Computed values

Hole-type charge carriers in IrSiS (P21/c) was studied in r2SCAN + SOC (remark: The undoped crystal's own electrons and holes change the coefficient by 10 μV/K or more up to 10¹⁸ per cm³ at 900 K, and the second set's often at heavier doping and lower temperature too. Those values hang on the gap, and on giving electrons and holes the same relaxation time. r2SCAN usually makes a gap too narrow. HSE06 gives these bands a gap of 1.75 eV), where its peak relaxation-time-normalized power factor at room temperature equals 19 ×10¹⁰ W/(m K² s), its peak relaxation-time-normalized power factor at 600 K equals 49 ×10¹⁰ W/(m K² s) and its peak relaxation-time-normalized power factor at 900 K equals 72 ×10¹⁰ W/(m K² s).

Within HSE06 + SOC, hole-type charge carriers in Be2(BO3)F (R-3c) is found to have a S at carrier concentration 1e+18 cm⁻³ and T = 300 K of 657 μV/K, a S at carrier concentration 1e+19 cm⁻³ and T = 300 K of 459 μV/K, a S at carrier concentration 1e+20 cm⁻³ and T = 300 K of 266 μV/K and a S at carrier concentration 1e+21 cm⁻³ and T = 300 K of 104 μV/K.

Within DFT-PBEsol, NaHg2GaO4 (I-42m) is found to have an elastic constant C44 of 27.78 GPa, a Poisson's ratio (Voigt–Reuss–Hill average) of 0.412, an isotropic aggregate V_P of 3.608 km/s, a polycrystalline transverse sound velocity of 1.396 km/s and an elastic Debye temperature θ_D of 189.9 K.

Within rVV10, CsCl-type iron monoaluminide is found to have a mean atomic volume of 12.0 Å3/atom. As measured, it has a volume of 12.32 Å³/atom (diffraction).

Within DFT-r2SCAN, LaAg2Al2 (I4/mmm) is found to have an a-axis lattice constant of 4.534 Å, a lattice constant c of 10.46 Å, a crystal density of 6.308 g/cc, a mean NN distance of 2.769 Å and a smallest interatomic separation of 2.565 Å.

Within r2SCAN+rVV10, the (01-13) surface plane of 1T-vanadium diselenide (outermost layer Se, subsurface V) is found to have a specific surface energy of 0.36 J/m².

Within HSE06 + SOC, hole-type charge carriers in layered LiRhO2 is found to have a peak relaxation-time-normalized power factor at room temperature of 31 ×10¹⁰ W/(m K² s), a peak relaxation-time-normalized power factor at 600 K of 46 ×10¹⁰ W/(m K² s) and a peak relaxation-time-normalized power factor at 900 K of 48 ×10¹⁰ W/(m K² s).

Within DFT-r2SCAN, CaAl2Sb2O7 (R32) (at 600 K) is found to have a single-grain lattice thermal conductivity κ_l (a axis, 100 nm grain) of 2.2 W/m-K, a lattice thermal conductivity along the b axis within a single 100 nm grain of 2.2 W/m-K and a κ_L along c in a single 100 nm grain of 1.9 W/m-K.

The XPS Sr 3d signal of SrGd2O4 (Pnma) (reference: strontium, in space group 225) was studied in DFT-r2SCAN, where its core-electron binding energy (CEBE) measured from the VB top equals 131.43 eV, its core-level shift equals -2.77 eV, its core-level binding energy shift due to initial-state effects equals -4.28 eV and its core-hole screening contribution to the binding energy shift equals 1.51 eV.

xenotime yttrium orthophosphate (I41/amd) was studied in evGW0, where its calculated band-gap energy equals 9.61 eV. Experiment gives it an optical gap of 8.55 eV (powder, 7 K, exciton peak in VUV luminescence excitation spectrum).

Within DFT-r2SCAN, AgCuF6 (P312) is found to have a heat capacity per unit mass at constant volume and 298 K of 0.586 J/g·K.

Within DFT-r2SCAN, Rb2HgSnSe4 (I-42m) is found to have a ΔH_f of -0.87 eV atom⁻¹.

Within DFT-PBEsol, Sr2SnH8 (C2/m) is found to have a mean atomic volume of 14.2 Å3/atom.

RuPtO4 (Cmmm) (+1.2% biaxial strain in the (001) plane) was studied in DFT-PBEsol, where its min. optical phonon freq. at Γ (imag. as negative) equals 103.7 cm-1.

Within DFT-r2SCAN, Sc2MnCo3 (R-3m) is found to have an average vacancy-set energy of 2.14 eV.

Within r2SCAN, quasi-harmonic to first order, Pd3Cu13 (Amm2) is found to have a mean linear thermal expansion coefficient at room temperature from r2SCAN of 14.31 10⁻⁶/K, a r2SCAN average linear TEC in the range 300–1000 K of 14.9 10⁻⁶/K, a r2SCAN Grüneisen parameter γ at room temperature of 2.16 and a constant-volume thermal pressure coefficient at room temperature from the r2SCAN functional of 6.99 MPa/K.

Within DFT-r2SCAN, Rb2Mo3O10 (rubidium trimolybdate) (C2/c) is found to have an electric field gradient V_zz at Rb of 2.97 ×10²¹ V/m², an asymmetry parameter of the electric field gradient at Rb of 0.81, a Rb quadrupolar coupling magnitude of 9.59 MHz and a highest zero-field quadrupole resonance frequency of the Rb nuclei of 5.30 MHz.

Y3Ga5S12 (Ia-3d) was studied in DFT-r2SCAN, where its electric field gradient V_zz at Y equals -2.38 ×10²¹ V/m², its asymmetry parameter of the electric field gradient at Y equals 0.55, its electric field gradient V_zz at S equals 8.24 ×10²¹ V/m², its asymmetry parameter of the electric field gradient at S equals 0.64, its S quadrupolar coupling magnitude equals 13.8 MHz and its highest zero-field quadrupole resonance frequency of the S nuclei equals 7.37 MHz.

RuIn2 (Fddd) was studied in DFT-r2SCAN, where its magnetic moment equals 0.00 μ_B/atom.

Within DFT-r2SCAN, MgZr6In (P4/mmm) is found to have a C11 of 136 GPa, a C12 of 67.6 GPa, a C13 of 67.9 GPa, a C33 of 135 GPa, a C44 of 63.7 GPa and a C66 of 62.7 GPa.

The H interstitial in Mg6Se5S (C2/m) was studied in DD-RSH-CAM, where its transition level ε(-/+) measured from the VBM equals 2.54 eV and its transition level ε(-/+) measured down from the CBM equals 0.70 eV.

Rh2ZrSi (Cmcm) was studied in DFT-r2SCAN, where its ΔH_f equals -1.03 eV atom⁻¹.

Sc5Rh6Sn (Immm) was studied in DFT-r2SCAN, where its d_NN(Sc–Rh) equals 2.75 Å and its d_NN(Rh–Sn) equals 2.79 Å.

Within DFT-r2SCAN, VW (P4/nmm) is found to have an avg. Bader vol. (V) of 11.4 Å3 and an avg. Bader vol. (W) of 17.6 Å3.

Within DFT-r2SCAN, beta-lithium gallium oxide is found to have an avg. Bader vol. (Li) of 3.0 Å3, an avg. Bader vol. (Ga) of 8.7 Å3 and an avg. Bader vol. (O) of 15.6 Å3.

A two-dimensional crystal of ZrSSe (P2/m) (3 layers) was studied in r2SCAN+rVV10, where its cleavage energy equals 0.31 J/m².

Within DFT-r2SCAN, LaHfSbO6 (P-31c) is found to have a distance to the convex hull of 36 meV atom⁻¹, a cohesive energy E_c of 6.27 eV atom⁻¹, a crystal density of 6.85 g/cc and a spin-orbit-corrected formation energy per atom of -2.946 eV atom⁻¹.

Within MS-PBEl, Si2Ge3C (Imm2) is found to have a mean atomic volume of 18.0 Å3/atom.

Within DFT-PBEsol, MnCo2Sn (Fm-3m) (+1.5% biaxial strain in the (001) plane) is found to have a min. optical phonon freq. at Γ (imag. as negative) of 197.7 cm-1.

PbS2 (lead(IV) sulfide) (I4/mcm) was studied in DFT-PBEsol, where its min. optical phonon freq. at Γ (imag. as negative) equals -41.20 cm-1.

Within DFT-r2SCAN, Mn3SiN (Cmcm) is found to have a calculated band-gap energy of 0.00 eV.

Within rev-vdW-DF2, V2Sn3S3Se7 (P3m1) is found to have a crystal density of 5.369 g/cc, a mean NN distance of 2.606 Å, an a-axis lattice constant of 3.675 Å, a lattice constant c of 29.27 Å and a mean distance between the tin site and the 6 closest atoms of 2.679 Å.